1. Re on Si(001): r2SCAN meta-GGA γ_int 0.995 J m⁻²
2. Au2 Ba1 Mg1 [Pnma, No. 62]: r2SCAN meta-GGA imaginary part of the interband dielectric function at 3 eV 6.2, imaginary part of the interband dielectric function at 5 eV 4.5
3. NaGa(NH₂)₄ (sodium tetraamidogallate) [P2₁/c, No. 14]: r2SCAN+rVV10 shifted to the HSE06 gap nb(589 nm) 1.59, n (λ = 589 nm, E at 17° to c) 1.61, RI at 589 nm (vibration direction 12° from a) 1.62
4. Fe2 Gd1 [Fd3̄m, No. 227]: mTASK (remark: not the ground state) net magnetic moment μ 3.73 Bohr magnetons per atom [measured: saturation moment per atom = 1.2 μB (C15 Laves (MgCu2 type))]
5. SiO₂ (silicon dioxide) [I4̄3m, No. 217]: r2SCAN meta-GGA net magnetic moment μ 0.00 Bohr magnetons per atom
6. Rb1 Te8 V5 [C2/m, No. 12]: r2SCAN+rVV10 average atomic basin volume of rubidium from Bader analysis 28.3 Å3, average atomic basin volume of vanadium from Bader analysis 12.0 Å3, average atomic basin volume of tellurium from Bader analysis 35.6 Å3
7. orthorhombic calcium chloride [Pnnm, No. 58]: r2SCAN meta-GGA ΔEf -2.74 eV per atom [measured: formation enthalpy = -795.7 kJ/mol (298 K, experimental value from the JANAF tables)]
8. Al1 P1 Se1 Zn1 [R3m, No. 160], O at the P position (OP), defect formation energy minimized over growth conditions: r2SCAN with HSE06 band edges E_f(q = +1, EF = E_VBM) 1.12 eV, E_f(q = -1, EF = E_VBM) 4.71 eV
9. Ac1 Br1 Mg1 Sn1 [R3̄m, No. 166]: HSE06 hybrid DFT theoretical lowest direct bandgap 1.40 eV, theoretical Eg (with SOC) 0.89 eV, theoretical Eg^dir (with SOC) 1.37 eV
10. O1 Rb1 Se2 U1 [P2₁/m, No. 11]: HSE06 hybrid DFT max abs(m) in U atomic spheres 0.82 μ_B
11. Ga2 Ti3 V1 [P3̄m1, No. 164]: r2SCAN meta-GGA net magnetic moment μ 0.09 Bohr magnetons per atom
12. 6R-TaSe2 [R3m], Re substituting for Ta (site 2 of 2), 1 in 8: r2SCAN-L electronic DOS in a window of about ±0.4 eV centered on the Fermi energy 0.366 states/eV per atom